First-principles data

I-42d AgGaTe2(110) on I-42d AgAlTe2(110), fit 4 | HSE06 hybrid DFT (remark: this method missed its lab check) | valence-band offset (film minus the substrate): 0.18 eV | conduction-band offset (film minus the substrate): -0.71 eV
Lu2Zn17 (space group R-3m, #166) | r2SCAN meta-GGA | Lu 5d projected DOS at the Fermi level (states/eV per Lu atom): 0.67 | Lu 4f projected DOS at the Fermi level (states/eV per Lu atom): 0.001 | Zn 3d projected DOS at the Fermi level (states/eV per Zn atom): 0.006
Hf2CrPt (space group P4/mmm) | SevenNet-0 (machine-learned potential) (remark: doubtful: it relaxed to a cell whose proportions differ from the given one's by over 8%) | bulk elastic modulus: 173 GPa
Cs3CaGe2Br9 (space group P-3m1, #164) | r²SCAN+rVV10 | average Bader volume per Cs atom: 40.1 Å^3 | average Bader volume per Ca atom: 13.2 Å^3 | average Bader volume per Ge atom: 16.8 Å^3 | average Bader volume per Br atom: 38.8 Å^3
ZrTaPt4 (space group C2/m, #12) | r2SCAN meta-GGA | ε″ (interband, 3 eV): 23 | ε″ (interband, 5 eV): 13
HfZrBiAs (space group P-3m1, #164) | r2SCAN meta-GGA | density of states at the Fermi energy including spin-orbit interaction: 0.25 per eV per atom
a-HfO (atomic ratio Hf:O = 33.3:66.7), hafnium-site silicon, site average | HSE06 hybrid DFT (remark: this method failed its lab check; a learned potential made the glass) | E(0/+) - E_VBM: 0.94 eV | E_CBM - E(0/+): 4.67 eV | E(2−/0) - E_VBM: 4.71 eV | E_CBM - E(2−/0): 0.90 eV
NaLiTiN2 (space group C2/m, #12) | HSE06 hybrid DFT | calculated smallest direct gap: 3.29 eV | calculated Eg (with SOC): 3.02 eV
MgZnSe2 (space group I-42d, #122) | r²SCAN+rVV10 | elastic constant C11: 76.6 GPa | elastic constant C12: 49.4 GPa | elastic constant C13: 50.2 GPa | elastic constant C33: 74.1 GPa | elastic constant C44: 31.9 GPa | elastic constant C66: 29.9 GPa
Ca5ZnO6 (space group C2/m) | r2SCAN meta-GGA | high-frequency edge of the phonon DOS: 575 1/cm | highest LO phonon frequency at Γ: 575 1/cm | mean vibrational frequency: 285 1/cm | Debye temperature from the mean lattice vibrational frequency: 546 K | largest phonon band gap: 0 1/cm | zero-point vibrational energy: 53.0 meV per atom
C11H17NO9Zn (space group P1, #1) | r²SCAN+rVV10 | elastic constant C44: 11.9 GPa | elastic constant C55: 6.8 GPa | elastic constant C66: 11.3 GPa | elastic constant C14: -2.1 GPa | elastic constant C15: 2.5 GPa | elastic constant C16: -1.0 GPa
RhIrIn2 (space group Fm-3m, #225) | r2SCAN meta-GGA | real part of the relative permittivity at 633 nm: 0.99 | ε″(633 nm): 16
Mn3NiP2 (space group Pmc21, #26) | r2SCAN meta-GGA | cell volume per atom: 12.7 Å³ per atom
RbK2Al3F12 (space group R-3m, #166) | r2SCAN meta-GGA | density of states effective mass for electrons: 0.57 m0 | effective DOS Nc (T = 300 K): 1.1e+19 cm⁻³ | energy difference between the first and second conduction bands: 2.54 eV | hole effective mass mp*: 12 m0 | effective hole mass for density of states calculations: 19 m0 | hole effective density of states (Nv) at 300 K: 2.1e+21 cm⁻³
substitutional In on the Ga site at the Pd(001)/GaAs(001) interface, impurity sheet density 1.56×10¹⁴ cm⁻² | r2SCAN meta-GGA (remark: an idealized interface; this method failed its lab check on Si and Ge) | E_seg (relative to bulk GaAs): -0.09 eV | change in n-type Schottky barrier height (doped − undoped): 0.04 eV
Pa-3 SrN2O6(111) on Fm-3m HfO2(111) | r²SCAN+rVV10 | W_sep: 0.42 J/m^2 | smallest cross-interface atomic separation: 2.35 angstrom | interfacial dipole energy: -0.25 eV
Sc5Ni2Ga5 (space group C2/m, #12) | r2SCAN meta-GGA | average Bader volume per Sc atom: 12.0 Å^3 | average Bader volume per Ni atom: 17.8 Å^3 | average Bader volume per Ga atom: 22.5 Å^3
Fe7Co4Ga (space group P-1) | r2SCAN meta-GGA | crystallographic density Dx: 8.27 g cm⁻³ | decomposition energy (negative if stable): 53 meV per atom | atomisation energy per atom: 4.67 eV per atom | density of states at the Fermi level: 0.42 per eV per atom
B1 ytterbium telluride | DFT (PBEsol) (remark: the same as without the splitting, since it is a metal in PBEsol) | highest zone-center phonon frequency with LO-TO splitting: 125 1/cm; vs observed: zone-centre LO phonon 145 cm⁻¹ (IR)
half-Heusler lithium zinc arsenide (space group F-43m, #216), P = 1.5 GPa | PBEsol on HSE06 bands + SOC | electron mobility (directional average, 300 K): 250.5 cm²/(V s) | orientation-averaged mobility of holes at 300 K: 227.7 cm²/(V s); vs observed: LiZnAs (F-43m): hole mobility 30 cm²/(V s) (1e+17 carriers per cm³, 295 K, Hall mobility, Hall effect); LiZnAs (F-43m) at ambient pressure: electron mobility 4.8 cm²/(V s)
Nb3W2Mo3 (space group Immm, #71) | DFT (PBEsol) | bulk elastic modulus: 253 GPa
HfMoGa2 (space group Pnma) | r2SCAN meta-GGA | lightness (L*): 75 | CIE a*: 2 | b* coordinate in CIELAB colour space: -2 | C* value in CIELAB color space: 2
HfNiRhSn (space group F-43m, #216), 119Sn Mössbauer spectrum | r2SCAN meta-GGA | isomer shift at Sn nuclei (CaSnO3 or SnO2 standard): 1.22 mm/s | quadrupole splitting (QS) at the Sn site: 0.00 mm/s
MnCoCuZn (space group F-43m, #216) | r2SCAN meta-GGA | Zn 3d electron count per atom (filled states): 10 | occupied Zn 3d band center relative to the Fermi level: -7.37 eV
Mn15Ge5C4 (space group P4/m, #83) | r2SCAN meta-GGA | rigidity modulus: 59 GPa | Young's modulus: 146 GPa
Ba2BiInO6 (space group Pn-3, #201) | r2SCAN meta-GGA | ΔHf: -2.14 eV per atom
C10H8Br2N2Zn (space group C2/c) | r²SCAN + SOC | valence-band spin splitting Δv: 0.00 meV | spin-splitting coefficient αVB: 0.00 eV Å | conduction-band spin splitting: 0.00 meV | conduction-band spin-splitting constant α: 0.00 eV Å
LiCa2IrO6 (space group P21/c, #14) | HSE06 hybrid DFT | calculated smallest direct gap: 0.92 eV
K2Cr2TiS6 (space group C2/m, #12) | r2SCAN meta-GGA | energy offset ΔE to the next same-spin valence band: 0.01 eV
Zn2NiWO6 (space group P21/c, #14) | r²SCAN+U | minimum W–O interatomic distance: 1.90 angstrom | minimum Zn–O interatomic distance: 1.99 angstrom | minimum Ni–O interatomic distance: 2.00 angstrom
SnSiO4 (space group I-4), at 5 GPa | DFT (PBEsol) | cell volume per atom: 13.7 Å³ per atom
Bi3Ga5O12 (space group Ia-3d, #230) | r²SCAN shifted to the HSE06 gap + SOC | photon energy at which the direct absorption coefficient reaches 10 μm⁻¹: 4.14 eV | coefficient of direct absorption for 589 nm light: 0.00 per μm | limiting efficiency of a 0.5-micrometre-thick solar cell based on the direct absorption spectrum: 0.0 %